At the DFT-HSE06 level, Sr2LaFeO6 (Fm-3m) (remark: not the ground state) shows a maximum local spin moment of 2.826 Bohr magnetons.

At the DFT-HSE06 level, Ti3WAu2 (P4/mmm) (remark: doubtful) shows a maximum local spin moment of 0.984 Bohr magnetons.

At the DFT-PBEsol level, VGaF6 (R-3) shows a maximum local spin moment of 1.612 Bohr magnetons.

As measured, RbFeS2 (C2/c) has an ordered moment of 1.83 μB (for Fe, moment slightly tilted from chain axis). At the MS-B86bl level, RbFeS2 (C2/m) shows a maximum local spin moment of 2.896 Bohr magnetons.

At the r2SCAN+rVV10 level, the (1 1 0) face of MnGa2O4 (manganese gallium oxide) (C2/m) (11.5 Å slab) (remark: not the ground state) shows a maximum local spin moment of 4.319 Bohr magnetons.

According to DFT-r2SCAN, the (010) surface of BaNiF4 (Cmc21) (14.4 Å film) has a maximum local spin moment of 1.770 Bohr magnetons.

At the LDA (VWN) level, HoSI (Pmmn) shows a maximum local spin moment of 3.720 Bohr magnetons.

At the PBEsol+SOC level, Ba3Ti2MnO9 (P-3m1) shows a maximum local spin moment of 2.594 Bohr magnetons and a maximum absolute local orbital moment of 0.020 Bohr magnetons.

At the DFT-HSE06 level, monoclinic ferric niobate (P2/c) shows a maximum local spin moment of 4.236 Bohr magnetons.

According to v2-sregTM, the (0001) face of Fe4Co3 (R-3m) (17.0 Å slab) has a maximum local spin moment of 3.072 Bohr magnetons.

According to DFT-PBEsol, PbRuTeO6 (P312) has a maximum local spin moment of 1.181 Bohr magnetons.

At the PBEsol+D3(BJ) level, As on the S site in NaLiH2S2 (C2) (1 in every 8 substituted) (remark: doubtful: the result may have an error that comes from the set-up or the analysis) shows a maximum local spin moment of 0.365 Bohr magnetons.

According to HSEsol, MgCrF5 (C2/c) has a maximum local spin moment of 2.853 Bohr magnetons.

According to r2SCAN+rVV10, NiIn2GeO6 (R3) has a maximum local spin moment of 1.683 Bohr magnetons.

According to rev-vdW-DF2+U+SOC, the (0 1 0) face of Ta2VO6 (C2/m) (3.7 Å slab) has a maximum local spin moment of 2.682 Bohr magnetons and a maximum absolute local orbital moment of 0.055 Bohr magnetons.

At the DFT-r2SCAN level, the (10-10) face of BaV2CoO8 (P-3) (4.5 Å slab) shows a maximum local spin moment of 0.911 Bohr magnetons.

According to rev-vdW-DF2, HoSCl (Pmmn) (+1.5% strain along the [001] axis, no transverse cell relaxation) has a maximum local spin moment of 3.757 Bohr magnetons and a uniaxial tensile stress (negative in compression) of 0.346 GPa.

According to DFT-HSE06, Rb2MgMnF6 (P4/mmm) (+1.5% biaxial strain in the (001) plane, other dimensions held) (remark: not the ground state) has a maximum local spin moment of 4.656 Bohr magnetons, a strain energy per atom of 2.566 meV/atom and an avg. in-plane stress (+ = tension) of 2.251 GPa.

According to vdW-DF-cx, MgVI4 (P2/m) has a maximum local spin moment of 2.612 Bohr magnetons.

At the DFT (LDA) level, UFeAs2 (P4/nmm) (remark: doubtful) shows a maximum local spin moment of 0.000 Bohr magnetons.

At the SOGGA level, Li2MnCl4 (I-42m) shows a maximum local spin moment of 4.331 Bohr magnetons, an E_MAE (easy axis > 0) of -0.002 meV/atom, a magnetocrystalline anisotropy constant K (K > 0 for an easy axis) of -0.017 MJ/m³ and an orbital moment of the most magnetic element of 0.003 Bohr magnetons.

At the mBJ level, Sr2Cu2Cr2TeS5 (Pm) (lattice fixed to that of Ba2Cu2Cr2TeS5) shows a maximum local spin moment of 2.821 Bohr magnetons.

At the DFT-r2SCAN level, Ag4Fe2Sn2Se7S (Pm) (remark: not the ground state) shows a maximum local spin moment of 3.355 Bohr magnetons.

At the HISS level, V2ZrS5Te (P3m1) (on the lattice of V2MoS5Te) shows a maximum local spin moment of 1.431 Bohr magnetons.

When NiCO3 (R-3c) is measured, the ordered moment is 1.9 μB (for Ni, at 4.5 K, by neutron diffraction, on a powder). According to SCAN, gaspéite (nickelous carbonate) (+2% strain along the [1-100] axis, no transverse cell relaxation) (remark: not the ground state) has a maximum local spin moment of 1.722 Bohr magnetons.

At the DFT-HSE06 level, CoSb2O3Br2 (P-1) (remark: not the ground state) shows a maximum local spin moment of 2.700 Bohr magnetons.

According to HISS, W2V2SSe7 (P3m1) has a maximum local spin moment of 1.265 Bohr magnetons.

According to DFT-PBEsol, Co4V2Si3Ge (Amm2) (remark: doubtful: the cells may be in different spin or electronic states, so their differences needn't come from the stated change) has a maximum local spin moment of 0.876 Bohr magnetons and a mixing enthalpy with respect to I4/mmm Co2VSi2 and I4/mmm Co2VGe2 of 0.905 meV/atom.

According to OFR2, Li3UO4 (I4/mmm) (under uniaxial strain of +2% in the [100] direction) has a maximum local spin moment of 1.050 Bohr magnetons, a strain energy per atom of 2.272 meV/atom and a uniaxial tensile stress (negative in compression) of 4.164 GPa.

At the DFT-r2SCAN level, GdY3Al4O12 (Pm) shows a maximum local spin moment of 6.921 Bohr magnetons.

At the DFT-PBEsol level, the (11-20) face of NdTlSe2 (R-3m) (4.2 Å slab) (remark: not the ground state) shows a maximum local spin moment of 2.979 Bohr magnetons.

At the DFT-HSE06 level, Ca on the K site in a sheet of KOsOCl4 (1 in every 4 substituted) shows a maximum local spin moment of 0.179 Bohr magnetons.